DFT results

r2SCAN+rVV10 run on Cl7MnW in P42/mmc finished: largest atomic moment = 4.29 μB, magnetisation = 0.00 T, lead of parallel spins over the best other order = -7 meV per magnetic atom
r2SCAN+U run on F5RbTi in R32 finished: volume = 18.5 Å³ per atom
HSE06 run on KAuO2 in Cmcm finished: volume = 19.7 Å³ per atom; vs lab value: KAuO2 (Pmmm): volume = 15.75 Å³/atom (diffraction)
r2SCAN+rVV10 run on MnNaP in P4/nmm finished: largest atomic moment = 3.73 μB, magnetisation = 0.00 T, lead of parallel spins over the best other order = -546.1 meV per magnetic atom; vs lab value: ordered moment = 3.63 μB (powder, for Mn, 15 K, neutron diffraction)